Simulation summary

GaInS3 (Cmc2_1, #36) by r²SCAN -> computed Eg 2.32 eV; vs experimental value: GaInS3 (P61): band gap = 2.73 eV (imaging spectroscopic ellipsometry)
Ta2Ba2O7 (Cmcm, #63), T = 300 K by r²SCAN -> frequency at 50% cumulative lattice thermal conductivity 89 cm^-1, frequency at 90% cumulative lattice thermal conductivity 328 cm^-1
ZnRh5B2 (Immm, #71) by r²SCAN -> average net Bader charge per Rh atom -0.17 e, average net Bader charge per Zn atom 0.42 e, average net Bader charge per B atom 0.23 e
SnPt8 (I4/mmm, #139) by r²SCAN -> Fermi-level DOS projected onto Pt 5d orbitals (per eV per Pt atom) 1.03, Fermi-level DOS projected onto Sn 5s orbitals (per eV per Sn atom) 0.12, Fermi-level DOS projected onto Sn 5p orbitals (per eV per Sn atom) 0.12
PdK2S2 (Immm, #71), T = 600 K by r²SCAN -> frequency at 50% cumulative lattice thermal conductivity 64 cm^-1, frequency at 90% cumulative lattice thermal conductivity 138 cm^-1
Ti8SrBa7O24 (I4mm, #107) by r²SCAN -> formation energy relative to the convex hull 4 meV/atom, cohesive energy 6.45 eV/atom, density 5.87 g/cm^3
C16H15NO2 (P-1, #2) by r²SCAN+rVV10 shifted to the HSE06 gap -> photon energy at which the direct absorption coefficient reaches 1 μm⁻¹ 3.73 eV, computed absorption onset energy minus bandgap 0.50 eV, photon energy at which the direct absorption coefficient reaches 10 μm⁻¹ 4.45 eV, α_direct at λ = 589 nm 0.00 per μm, ideal solar cell efficiency for a 0.5 μm thick absorber with direct absorption only 1.1 %
PmAlH6 (R-3m) by r²SCAN -> shortest Al–H bond length 1.71 Å, shortest Pm–H bond length 2.36 Å
octalithium plumbate (Li8PbO6) (R-3, #148) by r²SCAN -> mean phonon frequency ⟨ω⟩ for Li atoms 428 cm^-1, mean phonon frequency ⟨ω⟩ for Pb atoms 139 cm^-1, mean phonon frequency ⟨ω⟩ for O atoms 376 cm^-1
Sc2CuN (Cmcm) by r²SCAN -> interband contribution to ε2 at 0.5 eV 44, interband contribution to ε2 at 0.75 eV 28, interband contribution to ε2 at 1 eV 24, interband contribution to ε2 at 1.25 eV 21, interband contribution to ε2 at 1.5 eV 16, interband contribution to ε2 at 2 eV 12
(111) SnBiSe2F surface (P4/nmm, #129) by r²SCAN+rVV10 -> E_surf 0.34 J/m^2
ZrCuGa5 (P4/mmm) by PET-OMat-S (machine-learned potential) -> frequency of the lowest Γ-point optical mode (negative values denote imaginary frequencies) 74.41 cm^-1